First-principles data

Formula & Symmetry & Case & Method & Cell volume per atom [Å^3/atom] & expt. \\
\hline
PdZn & C2/m & - & r²SCAN+D3(BJ) & 13.8 & PdZn (P4/mmm): volume = 14.06 Å³/atom (diffraction) \\
YScGaN3 & Imm2 & under an applied pressure of 10 GPa & PET-MAD-S 1.6+D3(BJ) (machine-learned potential) & 11.3 & - \\
TiCoPtAl & P4222 & - & DFT-PBEsol & 13.5 & - \\
La4As2SbBi & P2/m & uniaxial strain ε = +2.4% along [100] & PET-OMAD-S (machine-learned potential) & 32.1 & - \\